Compound & Space group & System & Functional & Remark & Result & measured \\
\hline
tetragonal BeCd₃Te₄ & I4̄2m & substitutional Li on the Cd site, at (0, 0, 0), Wyckoff 2a & r2SCAN+rVV10 with HSE06 band edges & - & (0/-1) charge transition level above the VBM 0.06 eV; (0/-1) charge transition level below the CBM 2.01 eV & - \\
orthorhombic La₂S₅Sn & Pbam & substitutional N on the S site, 4g position, fractional coordinates 0.19, 0.07, 0, growth environment where the defect forms most readily & r2SCAN with HSE06 band edges & - & defect formation energy with EF halfway between the VBM and CBM 2.49 eV & - \\
rhombohedral boron nitride & R3m & - & HSE06+D3 & - & heat of formation -1.37 eV/atom & BN (hexagonal, P63/mmc): formation enthalpy = -1.316 eV/atom (298 K) \\
cubic F₆Ga₂MoNa & Fm3̄m & - & DFT-PBEsol & - & lowest ω_opt(Γ) (< 0 if imaginary) -113.9 cm^-1 & - \\
tetragonal Al₄Nb₂Zr & I4/mmm & - & DFT-r2SCAN & - & bulk modulus 137 GPa & - \\
rhombohedral Co₃S₈ & R3̄ & - & DFT-r2SCAN & - & bulk modulus 101 GPa & - \\
Pt5GaBi & P4/mmm & - & DFT-r2SCAN & - & density of states at the Fermi level 0.31 per eV per atom & - \\
Cr3N2 & R-3c & (10-10) surface, ending in half a plane of Cr3N2 over Cr3N2 & DFT-r2SCAN & - & surface energy per unit area 1.85 J/m2 & - \\
monoclinic BCuSe₂ & C2/m & mobile holes (h⁺) & r2SCAN + spin-orbit coupling & The undoped crystal's own electrons and holes change the coefficient by 10 μV/K or more up to 10²¹ per cm³ at 300 K, up to 10²¹ at 600 K and up to 10²¹ at 900 K, and the second set's often at heavier doping and lower temperature too. Those values hang on the overlap, and on giving electrons and holes the same relaxation time. r2SCAN can close a real gap & Seebeck coefficient α for a doping density of 1e+18/cm³ at room temperature 12 uV/K; Seebeck coefficient α for a doping density of 1e+19/cm³ at room temperature 12 uV/K; Seebeck coefficient α for a doping density of 1e+20/cm³ at room temperature 13 uV/K; Seebeck coefficient α for a doping density of 1e+21/cm³ at room temperature 13 uV/K & - \\
rhombohedral Ni₂O₈SrV₂ & R3̄ & temperature: 300 K & r2SCAN+U & - & κL along a in a single 100 nm grain 1.9 W/(m K); b-axis κph within one 100 nm crystallite 1.9 W/(m K); intragrain lattice thermal conductivity along c for a grain size of 100 nm 1.1 W/(m K) & - \\
BaGeSiS4 & P21/m & Fe on Ge's site & r2SCAN+rVV10 with HSE06 band edges & - & zero-phonon line energy E_ZPL for capture of an electron by the defect with charge +1 2.46 eV; E_rel (e⁻ capture at q = +1) 0.47 eV; mean phonon energy ħω for electron capture at q = +1 34 meV; classical energy barrier to non-radiative electron capture by the defect in charge state +1 2.09 eV; peak emission energy Eem for electron capture at charge +1 (if radiative) 1.99 eV; photoluminescence linewidth at room temperature for recombination of a conduction-band electron with the defect in charge state +1 0.39 eV & - \\
orthorhombic SrCaGe (100)/wolframite-type ZnWO₄ (010) stack & - & - & r2SCAN+rVV10 & - & work of interfacial separation 1.12 J/m2; smallest cross-interface atomic separation 2.32 angstrom; interface dipole potential -1.81 eV & - \\
Cr3Si-type trimolybdenum silicide & - & - & PET-OMAD-S (machine-learned potential) & - & V/N 14.3 Å³ per atom & volume = 14.64 Å³/atom (diffraction) \\
Mg2Cd2HgTe5 & Imm2 & +1.6% biaxial strain in the (100) plane, other dimensions held & DFT-r2SCAN & without LO-TO splitting & top zone-centre optical mode 239 cm^-1 & - \\
monoclinic AsLa₄SbTe₂ & P2/m & - & r2SCAN+rVV10 & - & elastic stiffness C11 105 GPa; elastic stiffness C12 32.4 GPa; elastic stiffness C13 48.2 GPa; elastic stiffness C22 106 GPa; elastic stiffness C23 47.7 GPa; elastic stiffness C33 87.0 GPa & - \\
monoclinic Ba₃Bi₂S₇ & C2/m & - & r2SCAN+rVV10 & - & effective hole mass along a direction 5° from the a axis 2.4 m_e; m*h,b 2.4 m_e; hole mass 5° off the ab-plane normal 10 m_e & - \\
monoclinic MoO₇Te₂ & P2₁/c & - & r2SCAN+rVV10 & - & net magnetic moment μ 0.00 μB per atom & - \\
monoclinic Br₇InTl₄ & C2/m & - & r2SCAN+rVV10 & - & number of 4p electrons per bromine atom in filled states 5.4; mean energy of the filled bromine 4p states measured from the valence band edge -1.57 eV & - \\
orthorhombic As₄AuIn₄Sb & Imm2 & - & MACE-MPA-0 (machine-learned potential) & - & Hill shear modulus 18.52 GPa; Young's modulus E in the Hill approximation 49.70 GPa; frequency of the highest optical mode at Γ in the computed cell 208.4 cm^-1; mixing energy relative to In₄AuSb₅ and In₄AuAs₅ in the Imm2 structure -24.02 meV per atom; Poisson's ratio (Voigt–Reuss–Hill average) 0.342; vL (polycrystal) 3.590 km s⁻¹ & - \\
kagome metal Bi₅CsTi₃ & - & - & revPBE & - & heat of formation -0.32 eV/atom & - \\
monoclinic Na₃AsSO₃·7H₂O & P2₁ & - & DFT-r2SCAN & - & electron effective mass m* 0.55 m_e & - \\
Hf3TaPd2 & P4mm & - & DFT-PBEsol & - & ρλ perpendicular to the c-axis 15.55 10⁻¹⁶ Ω m²; Poisson's ratio (Voigt–Reuss–Hill average) 0.355; vL (polycrystal) 4.004 km s⁻¹; shear sound speed (polycrystalline) 1.898 km s⁻¹; ΘD (elastic) 240.7 K & - \\
cubic BiCu₃Se₄ & P4̄3m & - & DFT-HSE06 & doubtful: it includes the strain energy of another functional's geometry & heat of formation -0.23 eV/atom & - \\
triclinic C₂₂H₁₈CuN₁₀O₁₄S₄ & P1̄ & - & r2SCAN+rVV10 & - & E_VBM − E_VBM(opposite spin) 0.00 eV; E_CBM(opposite spin) − E_CBM 0.24 eV & - \\
tetragonal CdP₄Si₂Zn & I4̄ & - & AFQMC & - & E_coh 3.573 eV/atom & - \\
Nb4Fe5Sb4 & P-43m & j: 0.3, double counting: fixed, bands: r2scan, kelvin: 600 & r2SCAN+DMFT at 600 K with J = 0.3 eV and a fixed double counting, paramagnetic & - & DMFT bandgap Eg in the PM phase 0.0 eV; largest long-lived local moment along one axis in paramagnetic DMFT 1.40 μ_B; maximum DMFT instantaneous local moment √⟨m_z²⟩ 1.87 μ_B & - \\
cubic HfNi₁₂Zn₃ & Im3̄m & - & DFT-r2SCAN & - & bulk modulus 193 GPa & - \\
orthorhombic magnesium sulphate & Cmcm & - & DFT-r2SCAN & - & nearest-neighbour S–O distance 1.46 angstrom; nearest-neighbour Mg–O distance 2.01 angstrom & - \\
tetragonal Ag₃S₄Sb & I4̄2m & - & DFT-r2SCAN & - & bulk modulus 54 GPa & - \\
orthorhombic Eu₄LuS₁₂Sn₃ & Pmc2₁ & - & DFT-r2SCAN & - & number of 5d electrons per europium atom in filled states 1.5; number of 4f electrons per europium atom in filled states 6.7; barycentre of the filled part of the Eu 4f band referenced to the Fermi energy -0.31 eV; number of 5d electrons per lutetium atom in filled states 1.8; number of 4f electrons per lutetium atom in filled states 14; barycentre of the filled part of the Lu 4f band referenced to the Fermi energy -5.29 eV & - \\
orthorhombic AlN₃Zr₂ & Immm & - & MACE-MPA-0 (machine-learned potential) & - & lowest ω_opt(Γ) (< 0 if imaginary) 44.39 cm^-1 & - \\
Li2CoGeS4 & Pc & (011) surface, ending in half a plane of Li over S, from the bulk band edges & DFT-HSE06 & - & surface electron affinity χ 3.65 eV & - \\